Ni9SiSb2 in P4/mmm / DFT (r2SCAN) / elastic shear modulus 82.0 GPa / Young's modulus E 217 GPa / Poisson's ratio (μ) 0.32 / calculated density 9.34 g/cm3 / bulk modulus B 201 GPa / universal anisotropic index 0.12
trigonal Ti₂TaC₃ in No. 164 / DFT (r2SCAN) / elastic shear modulus 217 GPa / Young's modulus E 520 GPa
MgHg4Te5 in I-4m2 / r²SCAN+rVV10 / elastic shear modulus 13 GPa / Young's modulus E 36 GPa
triclinic Lu₅GaS₉ in No. 2 / DFT (r2SCAN) / elastic shear modulus 33.7 GPa / Young's modulus E 83.7 GPa / Poisson's ratio (μ) 0.24 / calculated density 5.71 g/cm3 / bulk modulus B 54.2 GPa / universal anisotropic index 0.19
hexagonal SrAuAs in No. 194 / DFT (r2SCAN) / elastic shear modulus 36 GPa / Young's modulus E 91 GPa
YCu3O4 in Pm-3n / DFT (r2SCAN) / elastic shear modulus 52.2 GPa / Young's modulus E 143 GPa / Poisson's ratio (μ) 0.37 / calculated density 6.51 g/cm3 / bulk modulus B 178 GPa / universal anisotropic index 0.96
ScMnSi in Pnma / DFT (r2SCAN) / elastic shear modulus 72 GPa / Young's modulus E 172 GPa
B3 zinc oxide / DFT (r2SCAN) / elastic shear modulus 41.0 GPa / Young's modulus E 113 GPa / Poisson's ratio (μ) 0.37 / calculated density 5.73 g/cm3 / bulk modulus B 150 GPa / universal anisotropic index 2.1 [observed: ZnO (hexagonal, P63mc): Young's modulus 122 GPa (polycrystal, 293 K), Poisson's ratio 0.358 (293 K, polycrystal average from single-crystal data); ZnO (wurtzite, P63mc): bulk modulus 142.6 GPa (x-ray diffraction under pressure); ZnO (zincite, P63mc): shear modulus 46.8 GPa (298 K, isotropic average), density 5.68 g/cm³ (specific gravity)]
hexagonal Re₃Tc₃MnB₃ in No. 186 / DFT (r2SCAN) / elastic shear modulus 157 GPa / Young's modulus E 403 GPa
orthorhombic TbNiGe in No. 62 / DFT (r2SCAN) / elastic shear modulus 61.5 GPa / Young's modulus E 156 GPa / Poisson's ratio (μ) 0.27 / calculated density 9.08 g/cm3 / bulk modulus B 110 GPa / universal anisotropic index 0.25
Y3IrAl3GeSi in P-6 / DFT (r2SCAN) / elastic shear modulus 76.5 GPa / Young's modulus E 184 GPa / Poisson's ratio (μ) 0.21 / calculated density 6.06 g/cm3 / bulk modulus B 103 GPa / universal anisotropic index 0.35
Hf3Ti4Sn2 in C2/m / DFT (r2SCAN) / elastic shear modulus 56.3 GPa / Young's modulus E 145 GPa / Poisson's ratio (μ) 0.29 / calculated density 8.99 g/cm3 / bulk modulus B 112 GPa / universal anisotropic index 2.2
triclinic Zn₂Mn(AsO₄)₂ in No. 2 / r²SCAN+U / elastic shear modulus 33.2 GPa / Young's modulus E 87.8 GPa / Poisson's ratio (μ) 0.32 / calculated density 4.77 g/cm3 / bulk modulus B 77.1 GPa / universal anisotropic index 2.2
CsBi2Br7 in P-1 / r²SCAN+rVV10 / elastic shear modulus 7.1 GPa / Young's modulus E 18.5 GPa / Poisson's ratio (μ) 0.30 / calculated density 5.15 g/cm3 / bulk modulus B 15.6 GPa / universal anisotropic index 0.16
trigonal Co₃Si₂ in No. 164 / DFT (r2SCAN) / elastic shear modulus 121 GPa / Young's modulus E 306 GPa / Poisson's ratio (μ) 0.27 / calculated density 6.88 g/cm3 / bulk modulus B 222 GPa / universal anisotropic index 0.04
monoclinic HS₂IO₈ in No. 14 / r²SCAN+rVV10 / elastic shear modulus 12.6 GPa / Young's modulus E 31.4 GPa / Poisson's ratio (μ) 0.25 / calculated density 3.26 g/cm3 / bulk modulus B 18.7 GPa / universal anisotropic index 1.9